Al on C's site next to Al on C's site in C [Fd-3m] was studied in HSE06 hybrid DFT, where its pair binding energy (energy cost of separating the pair) for Al_C^{0} + Al_C^{+} → (Al_C-Al_C)^{+} equals 3.35 eV, its pair binding energy (energy cost of separating the pair) for Al_C^{0} + Al_C^{0} → (Al_C-Al_C)^{0} equals 2.88 eV, its pair binding energy (energy cost of separating the pair) for Al_C^{-} + Al_C^{0} → (Al_C-Al_C)^{-} equals -0.23 eV and its pair binding energy (energy cost of separating the pair) for Al_C^{-} + Al_C^{-} → (Al_C-Al_C)^{2-} equals -3.87 eV.
Ti4Zn [I4/mmm] was studied in AM05, where its average DOS within approximately ±0.2 eV of the Fermi level equals 1.173 states/eV per atom.
Within a hydrogen-like model (on r2SCAN+rVV10's band mass), Tl-site Ge (Ge_Tl) in Mg2TlSn2As5 [P1] (remark: a hydrogen-like estimate) is found to have a Ge donor ionization energy of 0.01 eV and a deepest defect level measured from the nearest band edge of 0.01 eV.
In experiments on HfSiO4 (I41/amd), the Young's modulus is 297 GPa (powder, nanoindentation). HfSiO4 [I41/amd] was studied in r2SCAN meta-GGA, where its elastic shear modulus equals 114 GPa and its Young's modulus equals 296 GPa.